## Cu5BaP3 in Cmcm, No. 63
r2SCAN results
states at the Fermi level per eV per atom of its element (Ba 5d): 0.19
states at the Fermi level per eV per atom of its element (Cu 3d): 0.20
states at the Fermi level per eV per atom of its element (P 3p): 0.54

## ScRuGa5 in P4/mmm
r2SCAN results
formation energy: -0.49 eV per atom

## PtBaRb2O4 in I-4m2, No. 119
AM05 results
formation energy: -1.47 eV per atom

## WSrBa2O6 in C2/m, No. 12, small hole polaron
r2SCAN results
trapping energy: 0.81 eV
level above valence band: 2.30 eV
distortion energy: 1.49 eV

## Co3Y2Ge in P6_3/mmc, No. 194, (10-10)-oriented surface, 9.0 Å thick film
HSE06 results
remark: doubtful: it includes the strain energy of another functional's geometry
surface energy: -0.50 J/m²

## Ti2Ni5Pt in Pbam
r2SCAN results
mean Bader basin volume (Ti): 8.8 Å³
mean Bader basin volume (Ni): 12.1 Å³
mean Bader basin volume (Pt): 18.3 Å³

## TaInSeCl4 in C2
PBEsol results
lowest optical phonon at the zone centre (negative if imaginary): 25.32 cm⁻¹
mean electronic relative permittivity: 5.459
long-wavelength refractive index (mean over directions): 2.337

## Rh3ScB in Pm-3m, No. 221
r2SCAN results
volume: 13.7 Å³ per atom
measured: volume = 13.56 Å³/atom (diffraction)